First-principles data

In the lab, PbTiO3 (P4mm) at ambient pressure shows a standard entropy of 112 J/(mol K) (298 K). In the lab, PbTiO3 (P4mm) at ambient pressure shows a linear thermal expansion coefficient of -6.63 10⁻⁶/K (298 to 763 K, mean coefficient of the unit-cell volume) and a heat capacity of 106 J/(mol K) (single crystal, 298 K, DSC over 298-1273 K).
Q: What does PET-OMAD-S (machine-learned potential) give for tetragonal perovskite lead titanium oxide (PbTiO3) (at 20 GPa)?
A: The lowest optical-branch frequency at the BZ center (negative for an imaginary mode) is 28.53 cm⁻¹, the mean coefficient of linear thermal expansion at T = 300 K is 3.846 ppm/°C, the Grüneisen coefficient at a temperature of 300 K is 0.973, the C_p at 300 K is 99.80 J/(mol K) and the entropy (298.15 K) is 120.70 J/(mol K).

Q: What does PBEsol, quasi-harmonic to first order, at constant pressure, with the electrons' part, if any give for tetragonal RuThBN (P4/nmm, #129)?
A: The heat capacity at constant pressure at 300 K by PBEsol is 82.4 J/(mol K).

Task: estimate the PBEsol, harmonic result for Tm4IrHg3 (P4/mmm) (element: Ir).
Answer: ratio of upper to lower edge frequency of the lowest phonon band gap (PBEsol, 1 if no gap) 1, ZPE (PBEsol) 14.2 meV atom⁻¹, vibrational contribution to the entropy at T = 298 K from DFT-PBEsol 419.2 J/(mol K), PBEsol iridium phonon band center 51 cm⁻¹, PBEsol average force constant of iridium 32 N/m and Ir RMS thermal displacement per Cartesian direction at 0 K from PBEsol 0.043 Å

Q: What does r2SCAN, harmonic, at constant volume give for orthorhombic NiSc2As (Amm2, #38)?
A: The harmonic vibrational heat capacity at 298 K calculated with r2SCAN is 93.6 J/(mol K).

Q: What does PET-OMAD-S (machine-learned potential) give for CdZnTe2 (P-4m2)?
A: The lowest optical-branch frequency at the BZ center (negative for an imaginary mode) is 33.72 cm⁻¹, the mean coefficient of linear thermal expansion at T = 300 K is 6.648 ppm/°C, the Grüneisen coefficient at a temperature of 300 K is 0.665, the C_p at 300 K is 97.24 J/(mol K) and the entropy (298.15 K) is 177.36 J/(mol K).

Q: What does PBEsol give for trigonal Rb2CsI3 (P-3m1, #164)?
A: The orientationally averaged electronic relative permittivity ε_r,∞ is 3.409, the mean coefficient of linear thermal expansion at T = 300 K is 54.20 ppm/°C, the Grüneisen coefficient at a temperature of 300 K is 2.269, the C_p at 300 K is 165.24 J/(mol K), the entropy (298.15 K) is 360.06 J/(mol K) and the n_avg (long-wavelength limit, mean over directions) is 1.847.

Q: What does PET-OMAD-S (machine-learned potential) give for In2SbAs (P-4m2)?
A: The mean coefficient of linear thermal expansion at T = 300 K is 4.732 ppm/°C, the Grüneisen coefficient at a temperature of 300 K is 0.513, the C_p at 300 K is 96.24 J/(mol K) and the entropy (298.15 K) is 167.44 J/(mol K).

Task: estimate the PBEsol, harmonic result for tetragonal SnLa2Se4 (I-42d, #122) (element: Sn).
Answer: ratio of upper to lower edge frequency of the lowest phonon band gap (PBEsol, 1 if no gap) 1, ZPE (PBEsol) 19.9 meV atom⁻¹, vibrational contribution to the entropy at T = 298 K from DFT-PBEsol 308.7 J/(mol K), PBEsol tin phonon band center 60 cm⁻¹, PBEsol average force constant of tin 32 N/m and Sn RMS thermal displacement per Cartesian direction at 0 K from PBEsol 0.0542 Å

Task: estimate the LDA result for 3R-CuScO2.
Answer: entropy (298.15 K) 87.36 J/(mol K)

Task: estimate the PBEsol, quasi-harmonic to first order, at constant pressure, with the electrons' part, if any result for LaPdGe (Imm2).
Answer: heat capacity at constant pressure at 300 K by PBEsol 76.2 J/(mol K)

When OsP2 (Pnnm) is measured, the standard entropy is 82.01 J/(mol K) (orthorhombic, 298 K).
Q: What does r2SCAN, harmonic give for marcasite-type osmium diphosphide (OsP2)?
A: The upper bound over lower bound of the lowest forbidden phonon frequency range (DFT-r2SCAN, 1 if there is none) is 1.04, the zero-point vibrational energy (ZPVE) from the r2SCAN meta-GGA is 56.6 meV atom⁻¹ and the r2SCAN phonon entropy S_ph(298 K) is 60.9 J/(mol K).

Q: What does harmonic phonons (r2SCAN+U, with PBE+U's Born charges) give for tetragonal molybdenum(II) oxide (MoO) (P4_2/mmc, #131)?
A: The ratio of upper to lower edge of the lowest phonon band gap (r2SCAN+U, 1 if no gap) is 1.4, the vibrational zero-point energy at the r2SCAN+U level is 56.5 meV atom⁻¹, the S_vib (298 K, r2SCAN+U) is 48.6 J/(mol K) and the r2SCAN+U harmonic constant-volume heat capacity at 298 K is 40.4 J/(mol K).

Q: What does PET-OMAD-S (machine-learned potential) give for tetragonal SnHfO4 (I4_1md, #109)?
A: The mean coefficient of linear thermal expansion at T = 300 K is 3.354 ppm/°C, the Grüneisen coefficient at a temperature of 300 K is 0.756, the C_p at 300 K is 115.92 J/(mol K) and the entropy (298.15 K) is 119.76 J/(mol K).

Task: estimate the r2SCAN, harmonic result for triclinic thulium(III) hydroxide (Tm(OH)3) (P1, #1).
Answer: upper bound over lower bound of the lowest forbidden phonon frequency range (DFT-r2SCAN, 1 if there is none) 1.03, zero-point vibrational energy (ZPVE) from the r2SCAN meta-GGA 165.1 meV atom⁻¹ and r2SCAN phonon entropy S_ph(298 K) 109.2 J/(mol K)

Q: What does PBE give for ε-hafnium(II) hydride (HfH2)?
A: The lowest optical-branch frequency at the BZ center (negative for an imaginary mode) is 1033 cm⁻¹, the mean coefficient of linear thermal expansion at T = 300 K is 5.999 ppm/°C, the Grüneisen coefficient at a temperature of 300 K is 1.378, the C_p at 300 K is 30.27 J/(mol K) and the entropy (298.15 K) is 41.73 J/(mol K).

Q: What does r2SCAN, harmonic give for TaIrGe (F-43m) (element: Ge)?
A: The upper bound over lower bound of the lowest forbidden phonon frequency range (DFT-r2SCAN, 1 if there is none) is 1.05, the zero-point vibrational energy (ZPVE) from the r2SCAN meta-GGA is 31.4 meV atom⁻¹, the r2SCAN phonon entropy S_ph(298 K) is 96.6 J/(mol K), the harmonic vibrational heat capacity at 298 K calculated with r2SCAN is 70.5 J/(mol K), the average vibrational frequency of Ge (r2SCAN) is 194 cm⁻¹ and the RMS displacement of Ge along one axis at 298 K (r2SCAN) is 0.063 Å.